Computed values

Within optB86b-vdW, laurite (RuS₂) is found to have a volume of 14.9 Å³ per atom. Experiment gives it a volume of 14.72 Å³/atom (diffraction). trigonal FeCaTeO₆ (space group P312) was studied in r2SCAN+U, where its volume equals 12.7 Å³ per atom. Within r2SCAN+rVV10, cubic Pd₃YS₄ (space group Pm3̄n) is found to have a volume of 18.4 Å³ per atom. Ag2ZnI4 (space group P-42m) was studied in GFN1-xTB (tight binding), where its volume equals 37.2 Å³ per atom.